[GGA-PBEsol] triclinic ordered Mg₀.₅Cd₀.₅GeP₁.₅As₀.₅ in P1, triclinic (remark: doubtful): average high-frequency dielectric constant = 11.87, long-wavelength refractive index n∞ averaged over polarisation directions = 3.445
[r²SCAN] trigonal RbLiZnTe₂ in P3m1, trigonal (remark: doubtful): average high-frequency dielectric constant = 5.425, long-wavelength refractive index n∞ averaged over polarisation directions = 2.329
[r²SCAN] monoclinic ScGaSe₂O₆F₂ in Pm, monoclinic: average high-frequency dielectric constant = 3.311, long-wavelength refractive index n∞ averaged over polarisation directions = 1.820
[r²SCAN+D3(BJ)-ATM] Cs2SeF2Br2Cl2 in Fmmm: average high-frequency dielectric constant = 3.251, long-wavelength refractive index n∞ averaged over polarisation directions = 1.803
[r²SCAN+D3(BJ)-ATM] Zn2SiO4-III in Pnma, +1% biaxial strain in the (010) plane: average high-frequency dielectric constant = 2.987, long-wavelength refractive index n∞ averaged over polarisation directions = 1.728; vs measured: unstrained Zn2SiO4 (R-3): refractive index = 1.72
[r²SCAN] monoclinic K₃BAsP in Cc, monoclinic: average high-frequency dielectric constant = 4.154, long-wavelength refractive index n∞ averaged over polarisation directions = 2.038
[GGA-PBEsol] tetragonal Al₂SnS in I4̄2d, tetragonal (remark: doubtful): average high-frequency dielectric constant = 13.70, mean κ_lat (T = 300 K) = 8.357 W/m·K, lattice thermal conductivity perpendicular to the c axis at 300 K = 8.756 W/m·K, lattice thermal conductivity parallel to c (300 K) = 7.559 W/m·K, average lattice thermal conductivity of the isotopically pure crystal at 300 K = 8.768 W/m·K, long-wavelength refractive index n∞ averaged over polarisation directions = 3.701
[GGA-PBEsol] monoclinic PbCd₃Zn₂Se₆ in Cm, monoclinic: average high-frequency dielectric constant = 8.438, long-wavelength refractive index n∞ averaged over polarisation directions = 2.905
[EV93] tetragonal Na₂H₄GaO₄Cl in P4/nmm, tetragonal: average high-frequency dielectric constant = 2.357, long-wavelength refractive index n∞ averaged over polarisation directions = 1.535, birefringence (ne − no) = -0.016
[r²SCAN] KAuC2 in P4/mmm: average high-frequency dielectric constant = 3.953, long-wavelength refractive index n∞ averaged over polarisation directions = 1.988, birefringence (ne − no) = 0.858
[GGA-PBEsol] triclinic Au₂ZnSnS₃Se in P1, triclinic (remark: doubtful): average high-frequency dielectric constant = 10.93, long-wavelength refractive index n∞ averaged over polarisation directions = 3.306
[r²SCAN] monoclinic Li₂RbPSe₃S in Cm, monoclinic: average high-frequency dielectric constant = 4.250, long-wavelength refractive index n∞ averaged over polarisation directions = 2.062
[r²SCAN+D3(BJ)] monoclinic CuNbO₃ in C2/m, monoclinic, +2.4% biaxial strain in the (001) plane (remark: doubtful): average high-frequency dielectric constant = 5.742, long-wavelength refractive index n∞ averaged over polarisation directions = 2.396
[r²SCAN] cubic lutetium(III) fluoride in Pm3̄m, cubic, started as Pm-3m: average high-frequency dielectric constant = 1.942, long-wavelength refractive index n∞ averaged over polarisation directions = 1.394, birefringence (ne − no) = 0.000; vs measured: LuF3 (Pnma): electronic permittivity = 2.367 (along b, 295 K, polarized infrared reflectance), refractive index = 1.525 (at 589 nm)
[AM05] tetragonal disodium selenate in I4̄2m, tetragonal, on the lattice of Na2TeO4: average high-frequency dielectric constant = 2.052, long-wavelength refractive index n∞ averaged over polarisation directions = 1.433, birefringence (ne − no) = 0.006; vs measured: unstrained Na2SeO4 (Fddd): refractive index = 1.506 (powder, at 589 nm, least principal value, grain immersion)
[r²SCAN] orthorhombic Ca₂Y₂AgAuSe₂Te₄ in Amm2, orthorhombic, on the lattice of Sr2Y2AgAuSe2Te4 (remark: doubtful): average high-frequency dielectric constant = 8.476, long-wavelength refractive index n∞ averaged over polarisation directions = 2.911